Computed values

r²SCAN gives triclinic O12 Sc2 Se4 Sr1 (P-1, no. 2) a strongest infrared line of 700 cm-1, a strongest infrared line's intensity of 2594 km/mol, a total infrared intensity of 14679 km/mol and a highest polar longitudinal frequency of 882 cm-1.
r²SCAN predicts that cubic rhodium platinum silicide RhPtSi (F-43m, no. 216) has a bulk modulus of 233 GPa.
PBEsol, with HSE06's band energies predicts that 2H-SnS<sub>2</sub> (carriers: holes) has a hole mobility from full matrix elements, along the best axis of 23 cm²/(V s), a hole mobility in the basal plane, where the crystal is tetragonal, trigonal or hexagonal of 5 cm²/(V s), a hole mobility along c, where the crystal is tetragonal, trigonal or hexagonal of 23 cm²/(V s), a weighted hole mobility, the mobility times the density-of-states mass to the power 3/2 of 110 cm²/(V s), a momentum relaxation time of holes of 7 fs and a size of the Seebeck coefficient with 10¹⁸ holes per cm³, by that model of 620 μV/K.
r²SCAN predicts that trigonal cobalt silicide Co<sub>2</sub>Si<sub>3</sub> (P-3m1, no. 164) has a permittivity at 633 nm (ε1) of 10 and a permittivity at 633 nm (ε2) of 16.
r2SCAN+rVV10 with HSE06 band edges gives Pm-3m ScPt3(110) on I-42d CuGaSe2(110) (remark: this method failed a lab check: a barrier's change between two metals on one substrate) an electron barrier of 0.61 eV and a hole barrier of 0.75 eV.
HSE06 gives carbon-site boron paired with carbon-site nitrogen in 4H-SiC a transition level above valence band (+1/0) of 0.20 eV and a transition level below conduction band (+1/0) of 2.94 eV.
HSE06 gives trigonal hafnium niobium ruthenium nitride HfNb<sub>3</sub>Ru<sub>2</sub>N<sub>6</sub> (P3m1, no. 156) a density of states within about 0.4 eV of the Fermi level of 0.351 states/eV per atom.
PBEsol predicts that tetragonal intermetallic TaNbNi (P4/nmm, no. 129) (in the unit cell of TaNbPd) has a reflectance at 589 nm of 59.28 %, a refractive index at 589 nm of 3.340, an extinction coefficient at 589 nm of 3.738, a refractive index at 193 nm of 0.992 and an extinction coefficient at 193 nm of 2.533.
B1WC predicts that tetragonal copper gallium aluminum selenide Cu<sub>2</sub>GaAlSe<sub>4</sub> (I-42m, no. 121) has a theoretical smallest direct gap of 1.365 eV.
DD-RSH-CAM predicts that an interstitial hydrogen atom in monoclinic Cl1 Hg2 P3 (C2/c, no. 15) has a transition level above valence band (+1/-1) of 1.52 eV and a transition level below conduction band (+1/-1) of 0.24 eV.
r²SCAN predicts that tetragonal intermetallic SrLa<sub>4</sub>Pd<sub>4</sub> (I4/m, no. 87) has a plasma frequency of 2.88 eV, a rms Fermi velocity of 3.97 ×10⁵ m/s, a resistivity times mean free path of 24.9 ×10⁻¹⁶ Ω m², a lowest plasma frequency of 2.43 eV, a highest plasma frequency of 3.61 eV and a resistivity times mean free path along best axis of 15.8 ×10⁻¹⁶ Ω m².
r²SCAN gives In8Se (I4/mmm) a states at the Fermi level per eV per atom of its element (In 5s) of 0.11, a states at the Fermi level per eV per atom of its element (In 5p) of 0.34 and a states at the Fermi level per eV per atom of its element (Se 4p) of 0.34.
r2SCAN+rVV10 predicts that rhombohedral ordered PbTe<sub>0.5</sub>S<sub>0.5</sub> (R-3m, no. 166) has a theoretical least direct gap of 0.82 eV and a theoretical band gap with spin-orbit coupling of 0.13 eV.
r²SCAN predicts that the barium 3d core state in 2H-BaNiO3 (reference: barium, in space group 229) has a binding energy from the valence band top of 778.27 eV, a binding energy shift of -2.23 eV, an initial state part of the shift of -4.03 eV and a screening part of the shift of 1.80 eV.
PBEsol+DMFT predicts that MnCo3Ga2 (Cmmm) has a largest lasting moment of a d shell in the paramagnet of 3.328 μB and a largest instantaneous moment of a d shell of 3.530 μB.
r²SCAN predicts that orthorhombic calcium rhodium phosphide Ca<sub>2</sub>Rh<sub>3</sub>P<sub>3</sub> (Immm, no. 71) has a plasma frequency of 2.79 eV, a rms Fermi velocity of 4.08 ×10⁵ m/s, a resistivity times mean free path of 27.4 ×10⁻¹⁶ Ω m², a lowest plasma frequency of 1.88 eV, a highest plasma frequency of 3.68 eV and a resistivity times mean free path along best axis of 16.3 ×10⁻¹⁶ Ω m².
r2SCAN+U predicts that triclinic Ag1 Cu2 Mg1 O10 Se2 (P1, no. 1) has a field gradient Vzz (Ag) of -9.32 ×10²¹ V/m², a field gradient's asymmetry (Ag) of 0.59, a field gradient Vzz (Mg) of -2.06 ×10²¹ V/m², a field gradient's asymmetry (Mg) of 0.35, a quadrupole coupling size (Mg) of 9.90 MHz and a highest NQR line (Mg) of 2.90 MHz.
r2SCAN+rVV10 gives orthorhombic strontium magnesium telluride SrMgTe<sub>2</sub> (Pnma, no. 62) a quadrupole coupling size (Mg) of 4.05 MHz and a highest NQR line (Mg) of 1.08 MHz.
r2SCAN+rVV10 gives TlAgIn2Cl8 (R-3) a nearest neighbours (In–Cl) of 2.37 Å, a nearest neighbours (Ag–Cl) of 2.72 Å and a nearest neighbours (Tl–Cl) of 3.53 Å.
r2SCAN+rVV10 and r2SCAN gives rock-salt RbI an electron Frohlich coupling of 2.80, an electron polaron binding of 39 meV, an electron polaron mass of 0.59 m_e, a hole Frohlich coupling of 6.43 and a mean longitudinal polar phonon of 13 meV.
r2SCAN+D3(BJ)-ATM predicts that rhombohedral magnesium scandium hafnium oxide MgSc<sub>2</sub>HfO<sub>6</sub> (R-3, no. 148) has a volume of 12 Å³ per atom.
r²SCAN predicts that hexagonal yttrium manganese phosphide Y<sub>2</sub>Mn<sub>12</sub>P<sub>7</sub> (P-6, no. 174) has a log moment slope with log volume of 1.26 and a hydrostatic bulk modulus of 88.3 GPa.
r2SCAN+rVV10 predicts that Ge2SeTe (R3m) has a volume of 27 Å³ per atom.
r²SCAN predicts that AgAu7Ga2Sb2 (I4/mmm) has a states at the Fermi level per eV per atom of its element (Ag 4d) of 0.041, a states at the Fermi level per eV per atom of its element (Au 5d) of 0.11, a states at the Fermi level per eV per atom of its element (Ga 4s) of 0.061, a states at the Fermi level per eV per atom of its element (Ga 4p) of 0.55, a states at the Fermi level per eV per atom of its element (Sb 5s) of 0.045 and a states at the Fermi level per eV per atom of its element (Sb 5p) of 0.68.
PBEsol+SOC gives tetragonal intermetallic TaRh<sub>3</sub>Al<sub>2</sub> (P4/mmm, no. 123) a plasma energy of 5.3 eV, a root mean square Fermi speed of 0.69 ×10⁶ m/s, a coupling weighted logarithmic mean phonon energy of 14 meV, a coupling weighted root mean square phonon energy of 17 meV, a lambda times mean square phonon energy of 80 meV² and a phonon energy below which half of lambda lies of 12 meV.
r²SCAN gives orthorhombic lithium gallium fluoride LiGaF<sub>4</sub> (Cmmm, no. 65) a mean Bader basin volume (Li) of 2.9 Å³, a mean Bader basin volume (Ga) of 6.6 Å³ and a mean Bader basin volume (F) of 13.2 Å³.
PBEsol gives tetragonal platinum silicide Pt<sub>2</sub>Si (I4/mmm, no. 139) (uniaxial strain ∥ [001]: +1%) a lowest optical phonon at the zone centre (negative if imaginary) of 131.0 cm⁻¹, a resistivity from phonons at 300 K (in the basal plane) of 4.705 μΩ cm, a resistivity from phonons at 300 K (along c) of 3.386 μΩ cm, an electron-phonon coupling constant λ of 0.251 and an electrons' mean free path at 300 K of 35.20 nm. Experimentally, Pt2Si (I4/mmm) has a resistivity of 35.2 μΩ cm (film, 295 K, four-point probe).
r²SCAN gives triclinic Ca1 Na1 O9 P3 (P-1, no. 2) an electron Frohlich coupling of 2.61, an electron polaron binding of 180 meV, an electron polaron mass of 0.89 m_e, a hole Frohlich coupling of 8.47 and a mean longitudinal polar phonon of 67 meV.
SevenNet-l3i5 (machine-learned potential) predicts that substitutional sodium in α-Co (P6<sub>3</sub>/mmc, no. 194) (1 of 36 replaced) has a substitution energy of 1.7 eV.
r2SCAN+rVV10 gives rhombohedral thallium cerium iron selenide Tl<sub>3</sub>Ce<sub>3</sub>FeSe<sub>8</sub> (R-3m, no. 166) an electrons per atom (filled shells, Tl 6s) of 1.9, a band centre from the Fermi level (filled shells, Tl 6s) of -4.71 eV, an electrons per atom (filled shells, Tl 6p) of 0.9 and an electrons per atom (filled shells, Ce 5d) of 1.9.
r2SCAN+rVV10 shifted to the HSE06 gap gives C6H13N3O11P2Zn2 (P-1) a refractive index at 589 nm (at 46° from c) of 1.59, a refractive index at 589 nm (at 25° from b) of 1.64 and a refractive index at 589 nm (at 39° from a) of 1.68.
HSE06 predicts that rhombohedral Cl2 Li5 N1 (R-3m, no. 166) has a theoretical band gap of 3.1 eV.